Simulation summary

compound, symmetry, case, expt., method, remark, result
"BAs grown at 900 °C with anion share 0.2, incorporating 40% BP and 10^19.7 beryllium atoms per cm³", -, -, -, VASP (PBEsol), -, log10 hole carrier concentration (cm-3) 19.70; acceptor ionisation energy 0.0556 eV; log10 dopant solubility [cm^-3] 19.66; supersaturation expressed as a chemical potential difference 0.0183 eV
K2CrSe2, Cmcm, -, -, DFT-PBE, -, calculated band gap 1.16 eV
Ba3(AsO4)2, R-3m, -, volume = 15.63 Å³/atom (diffraction), DFT-PBEsol, -, cell volume per atom 15.5 Å³ per atom
LaAu2, I4/mmm, -, -, DFT-PBEsol, -, electrical resistivity at 300 K 18.7 μΩ cm
InGe7, P-43m, -, -, linear response in PBEsol, -, dimensionless e-ph coupling constant 0.58
NaLi2TaO4, Pmn2_1, -, -, DFT-r2SCAN, -, density ρ 4.70 g cm⁻³; decomposition energy (negative if stable) 55 meV per atom; cohesive energy (E_coh) 5.54 eV/atom
MgIn2Se4, R-3m, -, -, "a calculation of effective masses (r²SCAN on HSE06+D3's structure, without spin-orbit coupling)", -, "avg. mh* 2.40 mₑ; conduction-band density of states effective mass 0.14 mₑ; effective electron mass mn* in the direction of lowest mass 0.14 mₑ; maximum directional electron effective mass 0.16 mₑ; interband spacing to the next-higher band at the electron band edge 1.27 eV; m*_DOS,h 7.66 mₑ"
BiInSe2S, R3m, -, -, HSE06+D3, -, formation enthalpy -0.53 eV/atom
Mo3Al, Pm-3m, lattice fixed to that of Mo3Ni, -, DFT-PBEsol, -, average DOS within approximately ±0.2 eV of the Fermi level 0.746 states/eV per atom; mean Fermi velocity ⟨vF⟩ 4.687 10⁵ m/s; directionally averaged bare plasma frequency 6.247 eV; orientationally averaged ρλ figure of merit 6.949 10⁻¹⁶ Ω m²
ReSeTe, P-6m2, -, -, DFT (LDA), -, average DOS within approximately ±0.2 eV of the Fermi level 0.971 states/eV per atom; maximum site-projected spin moment 0.000 μ_B
CaAl2ThO6, Pmc2_1, -, -, DFT-r2SCAN, -, formation enthalpy -3.55 eV/atom
BaFe2Ge2O8, P-3c1, -, -, DFT-r2SCAN, -, maximum site-projected spin moment 4.040 μ_B
ZrRuN, P4/nmm, -, -, SevenNet-l3i5 (machine-learned potential), -, lowest optical phonon frequency at Γ (imaginary shown as negative) -143.2 1/cm
(10-10) NaSrAs surface, P-62m, 13.5 Å thick film, -, DFT-PBEsol, -, surface electron affinity 2.32 eV
rock salt PbSe, Fm-3m, (001)-plane biaxial strain: +0.75%, unstrained PbSe (Fm-3m): electron mass = 0.07 m_e (300 K), DFT-PBE, -, average electron effective mass 0.12 mₑ
SnSi5, I-4m2, lattice fixed to that of GeSi5, -, DFT (LDA), doubtful: the gap is so narrow that the bands may be crossed or inverted, calculated smallest valence-to-conduction band gap at the same k-point 0.151 eV